Simulation summary

cubic Cu<sub>12</sub>ZrV<sub>4</sub>Se<sub>16</sub> in No. 217 | DFT-r2SCAN | atomic volume: 21.8 Å³/atom
MgBiF6 in R-3m, at 8 GPa | DFT-r2SCAN | atomic volume: 11.8 Å³/atom
RhPt in P4/nmm | DFT-PBEsol | atomic volume: 14.3 Å³/atom
tetragonal CaMgRu<sub>2</sub>Ge<sub>2</sub> in No. 99 | DFT-r2SCAN | atomic volume: 18.9 Å³/atom
triclinic Cu<sub>3</sub>Au<sub>6</sub>Ga<sub>2</sub> in No. 2 | DFT-r2SCAN | atomic volume: 15.7 Å³/atom
rhombohedral Ca<sub>6</sub>W<sub>2</sub>N<sub>6</sub>O in No. 148, at 9 GPa | r2SCAN+rVV10 | atomic volume: 14.8 Å³/atom
rhombohedral CuTi<sub>3</sub>S<sub>6</sub> in No. 148 | DFT-r2SCAN | atomic volume: 17.7 Å³/atom
orthorhombic CaMg<sub>6</sub>In<sub>6</sub> in No. 71 | DFT-r2SCAN | atomic volume: 24.1 Å³/atom
hexagonal ordered SrAuP<sub>0.5</sub>As<sub>0.5</sub> in No. 187 | vdW-DF-C09 | atomic volume: 23.5 Å³/atom
rhombohedral GeP in No. 166 | r2SCAN+rVV10 | atomic volume: 21.9 Å³/atom; vs expt.: GeP (C2/m): volume 20.75 Å³/atom (90 K, diffraction)
cubic K<sub>3</sub>SbTe<sub>3</sub> in No. 198 | r2SCAN+rVV10 | atomic volume: 39.1 Å³/atom; vs expt.: volume 40.09 Å³/atom (diffraction)
La4Y3 in I4/mmm | DFT-r2SCAN | atomic volume: 36.3 Å³/atom
RbKAuAs in P21/m | MACE-MPA-0 (machine-learned potential) | atomic volume: 32.3 Å³/atom
orthorhombic Sc<sub>3</sub>Fe in No. 62 | DFT-r2SCAN | atomic volume: 20.8 Å³/atom
orthorhombic Y<sub>2</sub>Co<sub>3</sub> in No. 71 | DFT-r2SCAN | atomic volume: 17.9 Å³/atom
Ba2NbSnO6 in Fm-3m | TPSS | atomic volume: 15.1 Å³/atom